r2SCAN predicts that HoPd2Si2 in I4/mmm, #139 has an E_f of -0.97 eV atom⁻¹. r2SCAN predicts that LaYO3 in P21/m, #11 has a calculated density of 6.13 g/cc, a formation energy with respect to competing phases of 40 meV per atom and a cohesive energy of 7.05 eV atom⁻¹. r2SCAN predicts that CaH in P4/nmm, #129 has an unscreened plasma frequency ω_p from the r²SCAN functional of 3.43 eV, an electrical resistivity of a square nanowire 8 nm wide at 300 K (r2SCAN) of 18.5 μΩ cm, an electrical resistivity due to phonon scattering at 77 K, calculated with Ziman's formula and the r2SCAN functional of 1.53 μΩ cm, a temperature coefficient of resistivity (TCR) due to electron-phonon scattering at 300 K, calculated with r2SCAN of 0.449 % per K, a Drude mean free time of electrons at 300 K from the r2SCAN functional of 37.2 fs and a maximum-to-minimum directional resistivity ratio from the r²SCAN functional of 3.87. PBEsol with the coupling to phonons predicts that ThSb2 in P4/nmm, #129 has a Sommerfeld coefficient of 3.32 mJ/(mol K²). a learned potential, in random cells that it relaxed and DFT didn't predicts that KBaNb2N4 in P4mm, #99 (pair: Ba K) has a chemical ordering energy from an ML potential on its own optimized structures, without DFT reoptimization of -5 meV per atom. r2SCAN+D4 predicts that GeI2 in R-3m, #166 has a volume per atom of 36.5 Å³/atom. In experiments on GeI2 (P-6m2), the volume is 32.94 Å³/atom (diffraction). r2SCAN predicts that AcNi2 in I41/amd, #141 (remark: the magnetic order is undecided) has a net magnetic moment μ of 0.07 μB/atom. r2SCAN predicts that NH4FeS2 in C2/c, #15 has an E_f of -0.46 eV atom⁻¹.